{"formula": "spinel trinickel tetrasulfide(1 0 0) surface", "case": "top layer half a layer of Ni, then Ni2S4", "xc": "DFT (r2SCAN)", "work function [eV]": 5.7}
{"formula": "Sr2Pb2EuCu3O8", "sg": "P4/mmm", "xc": "PBEsol+U", "remark": "has imaginary modes", "electronic permittivity": 7.18, "refractive index": 2.68, "birefringence": 0.277, "reflectance below the gap": 0.208, "electronic polarisability [Å³ per formula unit]": 36.8, "highest polar longitudinal frequency [cm-1]": 657}
{"formula": "Pt2CrSe6", "sg": "C2/m", "xc": "r2SCAN+rVV10", "density [g/cm³]": 7.79}
{"formula": "AgSbH2Cl8", "sg": "C2/m", "xc": "r2SCAN+rVV10 shifted to the HSE06 gap", "calculated onset above band gap [eV]": 0.27, "onset of direct absorption at 10 per μm [eV]": 3.97, "direct absorption at 589 nm [per μm]": 0.00, "efficiency of an ideal solar cell 0.5 μm thick by direct absorption [%]": 8.5}
{"formula": "Ca2CoF6", "sg": "P2_1/c", "xc": "r2SCAN+U", "mean on site force constant (Ca) [N/m]": 140, "mean on site force constant (Co) [N/m]": 243, "mean on site force constant (F) [N/m]": 96}
{"formula": "tetragonal barium metatitanate", "sg": "P4mm", "case": "Co-for-Ba substitution", "xc": "DD-RSH-CAM", "remark": "further charges may be stable; By its imaginary polar vibration the perfect crystal would distort at 0 K, and these numbers are for the undistorted form", "zero phonon line (electron capture at charge +1) [eV]": 3.17, "mean phonon energy (electron capture at charge +1) [meV]": 72}
{"formula": "InS", "sg": "R-3m", "xc": "optB88-vdW", "formation energy [eV per atom]": -0.6, "expt.": "InS (Pnnm): formation enthalpy = -140 kJ/mol, or -0.7 eV/atom (298 K, thermochemical tables)"}
{"formula": "dilithium peroxide (Li2O2)", "sg": "C2/m", "case": "p-type carriers", "xc": "r2SCAN + spin-orbit coupling", "Seebeck coefficient at 900 K (doping 1e+18 per cm³) [μV/K]": 856, "Seebeck coefficient at 900 K (doping 1e+19 per cm³) [μV/K]": 658, "Seebeck coefficient at 900 K (doping 1e+20 per cm³) [μV/K]": 460, "Seebeck coefficient at 900 K (doping 1e+21 per cm³) [μV/K]": 270}
{"formula": "CaGd4ON4", "sg": "I4/m", "xc": "DFT (r2SCAN)", "volume [Å³ per atom]": 15}
{"formula": "PbZr3O4F6", "sg": "Fm-3m", "case": "at a temperature of 300 K", "xc": "DFT (r2SCAN)", "cubic forces at classical thermal displacements percent of harmonic": 13, "four phonon percent of heat carrying phonons scattering": 8, "tunnelling percent of conductivity": 20}
{"formula": "Sc3Rh2Ag", "sg": "P4/mmm", "case": "neutral vacancy on the Sc sublattice (13-fold site), simulation box of 24 atoms", "xc": "DFT (r2SCAN)", "density of states within about 0.4 eV of the Fermi level [states/eV per atom]": 0.544}
{"formula": "CsCoCl3·2H2O", "sg": "Pcca", "xc": "r2SCAN+U", "rms displacement along one axis at 0 K (Cs) [Å]": 0.054, "rms displacement along one axis at 0 K (Co) [Å]": 0.051, "rms displacement along one axis at 0 K (O) [Å]": 0.076, "rms displacement along one axis at 0 K (H) [Å]": 0.146, "rms displacement along one axis at 0 K (Cl) [Å]": 0.063}